When LaSbS2Br2 (P21/c) is calculated with HSE06, the calculated bandgap energy is 3.16 eV.
We ran r2SCAN+D3 on α-alane (aluminum hydride) and found that its calculated bandgap energy is 3.21 eV. In experiments on AlH3 (R-3c), the optical gap is 3.72 eV (powder, UV-vis diffuse reflectance absorption edge).
We ran r²SCAN on AlAsCo<sub>2</sub>Ta<sub>2</sub> (Pmm2) and found that its calculated bandgap energy is 0.58 eV.
When Ca<sub>6</sub>N<sub>5</sub>V (P6<sub>3</sub>/mcm) is calculated with r²SCAN, the calculated bandgap energy is 1.45 eV.
When AlIrTh (P-62m) is calculated with r²SCAN, the calculated bandgap energy is 0.00 eV.
When Cs<sub>3</sub>Bi (cesium bismuthide) (P6<sub>3</sub>/mmc) is calculated with r²SCAN (remark: doubtful: the gap is so narrow that the bands may be crossed or inverted), the calculated bandgap energy is 0.13 eV. Measurements on Cs3Bi (phase not stated) find a band gap of 0.5 eV.
We ran HSE06 on BeKScTe<sub>3</sub> (Cmcm) and found that its calculated bandgap energy is 1.59 eV.
When O<sub>6</sub>Sb<sub>2</sub>SnSr (R3) (+3% uniaxial strain along [0001]) is calculated with HSE06, the calculated bandgap energy is 4.33 eV.
We ran HSE06 on a random substitutional alloy of In<sub>1.792</sub>Ga<sub>0.208</sub>O<sub>3</sub> (R-3c) and found that its calculated bandgap energy is 2.78 eV.
We ran HSE06 on AgF<sub>5</sub>Zn<sub>2</sub> (C2/m) and found that its calculated bandgap energy is 3.36 eV.
We ran HSE06 on IrO<sub>3</sub>Sr (R-3c) and found that its calculated bandgap energy is 0.44 eV. In experiments on IrO3Sr (Pnma), the band gap is 0 eV (a metal, no gap).
When Cl<sub>6</sub>PbRb<sub>2</sub>Tl<sub>2</sub> (C2/m) is calculated with r2SCAN+rVV10, the calculated bandgap energy is 3.64 eV.